| compound | symmetry | case | method | result | measured |
|---|---|---|---|---|---|
| CsCl-type NdMg | - | - | DFT (PBE) | density 4.76 g/cm³; energy above competing phases -27 meV/atom; states at Fermi level 1.10 per eV per atom | - |
| (PHClF)(PClF$_{2}$) | P1 | - | r²SCAN+D4 | density 2.02 g/cm³; energy above competing phases 101 meV/atom | - |
| SiC (carborundum) | Ama2 | - | DFT (PBE) | volume 11.3 Å³ per atom | SiC (R3m): volume 10.33 Å³/atom (diffraction) |
| Pt$_{5}$ZnP | P4/mmm | - | r2SCAN meta-GGA | volume 15.0 Å³ per atom | - |
| cubic BAs | F-43m | +1% biaxial strain in the (001) plane | DFT (PBEsol) | electron effective mass 0.30 electron masses | - |
| Fe2O3 | C2/c | - | r²SCAN+U | energy above competing phases 74 meV/atom | - |
| beryllium-doped GaAs with a dopant concentration of 10^19.28 cm⁻³, grown at 550 °C with anion share 0.7 and a hydrogen partial pressure of 10^0 bar | - | - | r²SCAN | log10 of the holes per cm³ 19.28; log10 of the compensating charge per cm³ 12.61; supersaturation -0.359 eV | - |
| KSnBi | P6$_{3}$mc | - | r2SCAN meta-GGA | density 5.24 g/cm³ | - |